Calculated properties

ZrYN$_{2}$ (P6$_{3}$/mmc) by r²SCAN+rVV10 → volume 13.1 Å³ per atom
ZnPtRhHf (I$\bar{4}$m2) by DFT-LDA → volume 14.9 Å³ per atom
Pt$_{4}$Ti (P4/mmm) by r²SCAN → volume 15.1 Å³ per atom
GeSi$_{3}$ (Pmmn), under biaxial strain of +1.5% in the (001) plane by r²SCAN → volume 21.1 Å³ per atom
Ni$_{6}$Ti$_{7}$ (R$\bar{3}$m), under biaxial strain of -0.75% in the (0001) plane by r²SCAN+rVV10 → volume 13.2 Å³ per atom
In$_{2}$NaSbO$_{6}$ (R3) by r²SCAN → volume 12.6 Å³ per atom
InTi$_{3}$N (C2/m) by r²SCAN → volume 15.0 Å³ per atom
H$_{3}$O$_{2}$ (C2/c) by r²SCAN+rVV10 → volume 7.7 Å³ per atom
PdVTi$_{4}$ (C2/m) by r²SCAN → volume 16.1 Å³ per atom
FeLa$_{2}$MgS$_{6}$ (R$\bar{3}$) by MACE-MPA-0 (machine-learned potential) → volume 20.4 Å³ per atom
Ga$_{4}$Pt$_{2}$Sr$_{3}$ (C2/m) by r²SCAN → volume 24.1 Å³ per atom
TiTa$_{2}$C$_{3}$ (P4/nmm) by r²SCAN+SOC → volume 10.8 Å³ per atom
CaMgN2 (R-3m) by r²SCAN → volume 13.7 Å³ per atom
Rb2FCl (R-3m) by GGA-PBEsol → volume 27.9 Å³ per atom
Zr3Fe (C2/m) by r²SCAN → volume 20.2 Å³ per atom [expt.: Zr3Fe (Cmcm): volume 20.09 Å³/atom (diffraction)]
Al$_{5}$CuCo$_{4}$ (P4/mmm) by r²SCAN → volume 11.7 Å³ per atom
Ag$_{2}$Mn$_{3}$P$_{4}$O$_{14}$ (P$\bar{1}$) by r²SCAN+U → volume 11.9 Å³ per atom [expt.: volume 12.12 Å³/atom (diffraction)]
Ti$_{5}$Sb$_{3}$ (Pnma) by r²SCAN+rVV10 → volume 18.9 Å³ per atom [expt.: volume 19.00 Å³/atom (diffraction)]
Pd5InSb (P4/mmm) by BEEF-vdW → volume 18.2 Å³ per atom
Ba5C2F2 (C2/m) by r²SCAN → volume 33.3 Å³ per atom
Mo$_{5}$Lu (P4/mmm), ε_[100] = -0.5%, uniaxial by PET-OMAD-S (machine-learned potential) → volume 16.5 Å³ per atom
Bi$_{2}$S$_{2}$Te (C2/m) by vdW-DF → volume 32.2 Å³ per atom
In4Ga3AlP8 (P-4m2) by PET-OMat-S (machine-learned potential) → volume 23.5 Å³ per atom
Sn$_{3}$ScAg$_{4}$Te$_{8}$ (R$\bar{3}$m) by r²SCAN → volume 27.5 Å³ per atom
ZnPt$_{3}$Ca$_{2}$ (R$\bar{3}$m) by optB86b-vdW → volume 18.4 Å³ per atom
FeMnW$_{2}$V$_{4}$ (Pmm2) by r²SCAN (remark: doubtful: the cells may be in different spin or electronic states, so their differences needn't come from the stated change) → volume 13.6 Å³ per atom
PtPSe4 (C2/m, #12) by r²SCAN+rVV10 → volume 21.4 Å³ per atom
Pt$_{2}$Sr$_{2}$Si (C2/c) by r²SCAN → volume 23.1 Å³ per atom
Pd$_{6}$Se (R$\bar{3}$m), ε_[1$\bar{1}$00] = -2%, uniaxial by PET-OMat-S (machine-learned potential) → volume 15.6 Å³ per atom
Mg6ZnFe17O31N (P1) by r²SCAN → volume 10.4 Å³ per atom
CrLiGe$_{2}$O$_{6}$ (C2/c) by r²SCAN+U → volume 11.2 Å³ per atom [expt.: CrLiGe2O6 (P21/c): volume 10.79 Å³/atom (295 K, diffraction)]
NaCuC2 (P4/mmm) by GGA-PBEsol → volume 17.0 Å³ per atom